With LDA (VWN), we obtain for PdRhIn2 [Fm-3m, cubic] a D(E) averaged from about 0.2 eV below to about 0.2 eV above E_F of 0.544 states/eV per atom and a Fermi velocity averaged over the Fermi surface of 6.449 10⁵ m/s.
Calculations on TiO2 [P63/mmc] (at 8 GPa) with r2SCANh yield a calculated smallest valence-to-conduction band gap at the same k-point of 5.011 eV. In the lab, TiO2 (anatase, I41/amd) at ambient pressure shows a smallest direct gap of 3.98 eV (experiment quoted from earlier work).
With r2SCAN meta-GGA, we obtain for Y3AuAl3Sn2 [P-62m] a V_zz at the Y nucleus of -0.84 ×10²¹ V/m², a V_zz at the Al nucleus of 0.98 ×10²¹ V/m², a η_Q(Al) of 0.54, a magnitude of the Al quadrupole coupling constant of 3.47 MHz and a highest nuclear quadrupole resonance frequency of aluminum of 0.990 MHz.
Calculations on Tl2CaMnBr6 [R-3, rhombohedral] with r2SCAN+U+rVV10 yield a shortest Mn–Br distance of 2.67 angstrom, a shortest Ca–Br distance of 2.85 angstrom and a shortest Tl–Br distance of 3.29 angstrom.